HSE predicts that rhombohedral AgBa2Cu [R3m] has a lowest optical phonon at the zone centre (negative if imaginary) of 45.55 cm⁻¹. r²SCAN predicts that RhPtP [Pcca] has a unscreened plasma energy of free electrons of 4.74 eV, a least unscreened plasma energy over polarisations of 4.31 eV, a lowest plasmon of 21.57 eV, a sunlight absorbed by an opaque piece of 44 %, a daylight through a 10 nm film of 27 % and a width of hyperbolic range of 0.00 eV. r2SCAN+U predicts that monoclinic LaLiNpO5 [C2/c] has an energy above hull of 42 meV/atom and a density of 6.53 g/cm³. r2SCAN+rVV10 predicts that monoclinic GeMnSe3 [P21/m] has a resistivity times mean free path along worst axis of 53.8 ×10⁻¹⁶ Ω m² and a spin polarisation of current of 46 %. r2SCAN + SOC gives trigonal Ba3Ga2Ge4O14 [P321] a valence spin splitting of 14 meV and a conduction spin splitting of 0.00 meV. r2SCAN+rVV10 gives amorphous Al63Sr21K16 oxide (remark: a learned potential made the glass; this method failed its lab check; its conductivities tend to be low) a Allen-Feldman thermal conductivity (600 K) of 0.932 W/(m K). r²SCAN gives tetragonal Au6SrZn [P4/mmm] a reflectance (450 nm) of 47 %, a reflectance (550 nm) of 66 %, a reflectance (633 nm) of 73 % and a reflectance (650 nm) of 74 %. r²SCAN gives tetragonal CGaRuSc2 [P4/mmm] a nearest neighbours (Ru–C) of 1.94 Å, a nearest neighbours (Sc–C) of 2.26 Å and a nearest neighbours (Sc–Ga) of 2.98 Å. r2SCAN with HSE06 band edges predicts that N on S's site in Mg4P6N12S [I-43m] has a zero phonon line (electron capture at charge 0) of 4.57 eV, a relaxation energy (electron capture at charge 0) of 1.22 eV, a mean phonon energy (electron capture at charge 0) of 46 meV, a lower bound on the Huang Rhys factor (electron capture at charge 0) of 26.6, a classical barrier to nonradiative capture (electron capture at charge 0) of 2.31 eV and an emission peak if radiative (electron capture at charge 0) of 3.35 eV. r²SCAN gives orthorhombic B4CrY [Pbam] a largest atomic moment of 1.66 μB, a magnetisation of 0.00 T, a size of the spin polarisation at Fermi level of 0.00 % and a lead of parallel spins over the best other order of -224 meV per magnetic atom. HSE predicts that a disordered solid solution of Sn0.881S0.119O2 [P42/mnm] has a calculated band gap of 2.3 eV. r2SCAN+D3(BJ) gives orthorhombic Cl2F3ISi [Cmce] a longest distance from Cl to its first shell of neighbours of 2.520 Å. r2SCAN+U gives CoWO3F2 [Cmcm] an elastic constant (C44) of 95.9 GPa, an elastic constant (C55) of 36.7 GPa and an elastic constant (C66) of 37.0 GPa. r²SCAN predicts that hexagonal CHfSnZr [P63mc] has a permittivity at 633 nm (ε1) of 3.7 and a permittivity at 633 nm (ε2) of 16. GGA-PBEsol gives orthorhombic ammonium bromide [Imm2] (remark: doubtful: it relaxed to a cell whose proportions differ from the given one's by over 8%) a mean electronic relative permittivity of 2.505 and a long-wavelength refractive index (mean over directions) of 1.583. In the lab, NH4Br (solid, Pm-3m) shows an electronic permittivity of 2.9 and a refractive index of 1.711 (single crystal, at 589.3 nm, 300 K). HSE predicts that the Cl_O defect in orthorhombic Al2O5Si [Pnnm] (Wyckoff position 4g (0.42, 0.64, 0)) has a transition level above valence band (+1/-1) of 4.73 eV and a transition level below conduction band (+1/-1) of 2.09 eV. r2SCAN+U shifted to the HSE06 gap predicts that monoclinic O12P4W [C2/m] has a calculated onset above band gap of 0.90 eV, an onset of direct absorption at 10 per μm of 3.15 eV, a direct absorption at 589 nm of 0.00 per μm and an efficiency of an ideal solar cell 0.5 μm thick by direct absorption of 2.4 %. r²SCAN predicts that tetragonal Ba2FO3Y [P4/nmm] (remark: has imaginary modes) has a most imaginary phonon frequency of -91 cm-1, a highest phonon frequency of 683 cm-1 and a highest longitudinal phonon frequency at gamma of 617 cm-1. HSE06 + SOC predicts that conduction electrons in tetragonal AgCu2PS4 [I-42m] has a Seebeck coefficient at 300 K (doping 1e+18 per cm³) of -324 μV/K, a Seebeck coefficient at 300 K (doping 1e+19 per cm³) of -152 μV/K, a Seebeck coefficient at 300 K (doping 1e+20 per cm³) of -105 μV/K and a Seebeck coefficient at 300 K (doping 1e+21 per cm³) of -55 μV/K. PET-OMat-S (machine-learned potential) predicts that rhombohedral potassium niobate ((10-10) plane strained biaxially by +0.5%) has a volume of 14 Å³ per atom. Measurements on unstrained KNbO3 (P4mm) find a volume of 12.98 Å³/atom (diffraction). r2SCAN with HSE06 band edges predicts that the Eu_Ca defect in monoclinic calcium thiocyanate [C2/c] has a unpaired electrons (charge +1) of 6 and a unpaired electrons (charge 0) of 7. r2SCAN+SOC predicts that tetragonal BiIn2S [P4/mmm] has a formation energy of -0.2 eV per atom. HSE gives triclinic Cu2O4W [P-1] a calculated band gap of 2.4 eV. When Cu2O4W (P1) is measured, the band gap is 1.97 eV (powder, diffuse reflectance). GGA-PBEsol gives orthorhombic Al3As5Ga4P2 [Imm2] a calculated band gap of 1.2 eV. r²SCAN gives Sc3RuPt2Ge3 [Amm2] a calculated band gap with spin-orbit coupling of 0.00 eV. r²SCAN predicts that Fe6B2P [Immm] has a nearest neighbours (B–B) of 1.83 Å, a nearest neighbours (Fe–B) of 2.09 Å and a nearest neighbours (Fe–P) of 2.31 Å. r²SCAN predicts that orthorhombic lithium disilicate [Ccc2] has a Miller ratio of 0.042 pm/V. r²SCAN gives hexagonal CoFeSi [P-62m] a reflectance (450 nm) of 48 %, a reflectance (550 nm) of 55 %, a reflectance (633 nm) of 55 % and a reflectance (650 nm) of 55 %. DD-r2SCANH predicts that monoclinic monocalcium aluminate [P21/m] has an excess of the least direct gap over the band gap by DD-r2SCANH of 0.00 eV. r2SCAN+rVV10 gives triclinic C10H5FN2 [P-1] an elastic constant (C45) of 1.5 GPa, an elastic constant (C46) of 2.0 GPa and an elastic constant (C56) of 2.3 GPa. r²SCAN predicts that cubic Se3TeZn4 [P-43m] has a mean static permittivity of 9.8, a mean polar phonon of 29 meV and a mean phonon of 18 meV. r2SCAN+rVV10 predicts that FeB-type CuYb has an elongation of the equilibrium shape of 1.07, a flatness of the equilibrium shape of 1.01, a share of the equilibrium shape on its main form of face of 20 %, a mean surface energy of the equilibrium shape of 1.16 J/m², a formation energy of a 5 nm particle of -0.030 eV per atom and a sphericity of the equilibrium shape of 0.96.